Simulation summary

| formula | symmetry | system | functional | remark | result | measured |
|---|---|---|---|---|---|---|
| Ge7Ir3 | Im-3m, cubic | p-type conduction | r2SCAN + spin-orbit coupling | The undoped crystal's own electrons and holes change the coefficient by 10 μV/K or more up to 10²¹ per cm³ at 300 K, up to 10²¹ at 600 K and up to 10²¹ at 900 K, and the second set's often at heavier doping and lower temperature too. Those values hang on the overlap, and on giving electrons and holes the same relaxation time. HSE06 gives these bands no gap | (PF/τ)_max (300 K) 7.3 ×10¹⁰ W/(m K² s); (PF/τ)_max (600 K) 12 ×10¹⁰ W/(m K² s); (PF/τ)_max (900 K) 12 ×10¹⁰ W/(m K² s) | - |
| 8H-zinc sulfide | P6_3mc, hexagonal | (10-10)-plane biaxial strain: -1.2% | Stillinger-Weber (force field) | without LO-TO splitting | ω_max(Γ) 478 1/cm | unstrained ZnS (F-43m): highest zone-centre phonon = 277 cm⁻¹ (Raman scattering at room temperature) |
| Rb2Na2IrO4 | P21/c | - | DFT (r2SCAN) | - | incompressibility 48 GPa | - |
| Ba3S13V4 | C2/c, monoclinic | - | r2SCAN+rVV10 shifted to the HSE06 gap | - | long-wavelength refractive index 2.64; clamped-ion dielectric permittivity ε(∞) 6.94; refractive index at 589 nm 3.25; Δn(λ → ∞) 0.041; birefringence value (Δn) at λ = 589 nm 0.286; photon energy at which the direct absorption coefficient reaches 1 μm⁻¹ 2.01 eV | - |
| MnN32NbSr24W6 | Cm, monoclinic | - | r2SCANh | - | theoretical VBM–CBM gap 1.70 eV | - |
| C14H11DyN2O11 | P-1, triclinic | - | r2SCAN+rVV10 | - | G-modulus 14.5 GPa; E 37.3 GPa; Poisson ratio 0.29; density ρ 2.41 g/cm3; bulk modulus of elasticity 23.3 GPa; universal anisotropy index A^U 3.1 | - |
| Ca2Ge2N6Sr3 | C2/m, monoclinic | - | Meep, on r2SCAN with the gap of HSE06 | - | wire-grid extinction ratio (ER) at λ = 193 nm 43.6 dB; transmittance of the wire-grid polariser at a wavelength of 193 nm 27 % | - |
| potassium silver carbonate | Ibca, orthorhombic | - | DFT (r2SCAN) | - | elastic stiffness constant C11 61.5 GPa; elastic stiffness constant C12 14.1 GPa; elastic stiffness constant C13 33.1 GPa; elastic stiffness constant C22 60.0 GPa; elastic stiffness constant C23 20.5 GPa; elastic stiffness constant C33 126 GPa | - |
| CsCuScTe3 | P2_1/m, monoclinic | - | r2SCAN+rVV10 | - | formation energy -1.02 eV/atom | - |
| CoPZr | Pnma, orthorhombic | (210) facet, top layer P, then Zr | DFT (r2SCAN) | - | vacuum work function 3.93 eV | - |
| Au2Cs2Tl | C2/c, monoclinic | - | DFT (r2SCAN) | - | Im ε_inter at ħω = 0.5 eV 27; Im ε_inter at ħω = 0.75 eV 14; Im ε_inter at ħω = 1 eV 11; Im ε_inter at ħω = 1.25 eV 10; Im ε_inter at ħω = 1.5 eV 11; Im ε_inter at ħω = 2 eV 12 | - |
| La6OPd2 | P2_1/c, monoclinic | - | DFT (r2SCAN) | - | Vzz at the O nucleus -0.66 ×10²¹ V/m²; ηQ(O) 0.45; abs(CQ) for O 0.408 MHz; highest NQR transition frequency for O 0.118 MHz | - |
| Au6LaSi2 | P4/mmm, tetragonal | (001)-plane biaxial strain: +0.8% | hybrid DFT (HSE06) | - | D(E) averaged from about 0.2 eV below to about 0.2 eV above EF 0.330 states/eV per atom; E_strain 0.371 meV per atom; half-trace of the in-plane stress tensor (compression negative) 0.333 GPa | - |
| CoH6K2O8P2 | C2/m, monoclinic | - | DFT (r2SCAN) | - | theoretical width of the largest electronic gap close to EF 1.779 eV; theoretical E_LUMO − E_HOMO 1.779 eV | - |
| Gd5O12Ru2 | C2/m, monoclinic | (11-2) facet, top layer O, then RuO4 | DFT (r2SCAN) | - | filled surface-state level above Ev 0.41 eV; direction-averaged surface stress (tensile positive) 1.7 N/m | - |
| CoGeTe | Pbca, orthorhombic | (102) facet, spin polarization neglected | r2SCAN+rVV10 | - | γ_surf 1.34 J/m^2 | - |
| GaPb on amorphous Al2O3 | - | - | r2SCAN with HSE06 band edges | a learned potential made the glass; doubtful | ΦBp 4.25 eV | - |
| AlAuSe2 | Ibam, orthorhombic | Au vacancy | hybrid DFT (HSE06) | - | trap level Et − Ev (0/-) 0.07 eV; trap depth Ec − Et (0/-) 1.97 eV | - |
| MnSn2O6 | P42/mnm | - | r2SCAN+U | - | Mn root mean square displacement (1D RMSD) at 0 K 0.033 Å; Sn root mean square displacement (1D RMSD) at 0 K 0.029 Å; O root mean square displacement (1D RMSD) at 0 K 0.053 Å | - |
| Pt8Ti | I4/mmm, tetragonal | uniaxial strain ε = +1% along [001] | DFT (r2SCAN) | - | strain averaged over the two transverse directions -0.391 % | - |
| Ag3VTe4 | P-43m | - | DFT (PBEsol) | - | theoretical direct band gap 0.718 eV | - |
| LiO4Cl | I-42m | - | MS2 | - | theoretical VBM–CBM gap 6.64 eV | - |
| DyMnSn2 | Pbam, orthorhombic | - | DFT (r2SCAN) | 4f levels left out | theoretical VBM–CBM gap 0.00 eV | - |
| holmium tritelluride | Cmcm, orthorhombic | - | DFT (r2SCAN) | - | plasma frequency along the a axis 7.2 eV; plasma energy ħω_p in the b direction 0.41 eV; ωp (E ∥ c) 7.4 eV | - |
| InP/In0.5625Ga0.4375As on InP(001) | - | - | HSE06 + spin-orbit coupling | - | Ec(In0.5625Ga0.4375As) - Ec(InP) -0.329 eV; Ev(InP) - Ev(In0.5625Ga0.4375As) -0.454 eV; theoretical energy gap of InP 1.384 eV; theoretical energy gap of In0.5625Ga0.4375As 0.601 eV | - |
| CuInMnSe3 | Cm, monoclinic | - | r2SCAN+rVV10 shifted to the HSE06 gap | - | theoretical absorption onset energy minus bandgap 0.13 eV; photon energy at which the direct absorption coefficient reaches 10 μm⁻¹ 2.32 eV; α at 589 nm (direct transitions only) 7.4 per μm; η_max of an ideal 0.5 μm thick solar cell (direct transitions only) 30.3 % | - |
| MgSi | P2_1/m, monoclinic | - | hybrid DFT (HSE06) | - | theoretical VBM–CBM gap 0.00 eV | - |
| AgCaCl4Li | Imma, orthorhombic | - | DFT (r2SCAN) | - | convex hull distance ΔE_hull 18 meV per atom; cohesive energy Ec 3.61 eV/atom; density ρ 2.92 g/cm3 | - |
| HfTiO4 | P-1 | N on O's site, site 2i at 0.22 0.08 0.88 | r2SCAN with HSE06 band edges | further charges may be stable | zero-phonon line (ZPL) for electron capture at q = 0 2.75 eV | - |
| CLa3Se2 | Fddd, orthorhombic | - | r2SCAN+rVV10 | - | mean Bader charge on lanthanum atoms 1.62 e; mean Bader charge on carbon atoms -2.10 e; mean Bader charge on selenium atoms -1.39 e | - |
| SrRu2Sn2 | I4/mmm | - | PBEsol+SOC | doubtful: it includes the strain energy of another functional's geometry | formation energy -0.20 eV/atom | - |
| C3H6ClN3O4 | Cmc2_1, orthorhombic | - | GW (G₀W₀@r2SCAN) | - | theoretical VBM–CBM gap 6.15 eV | - |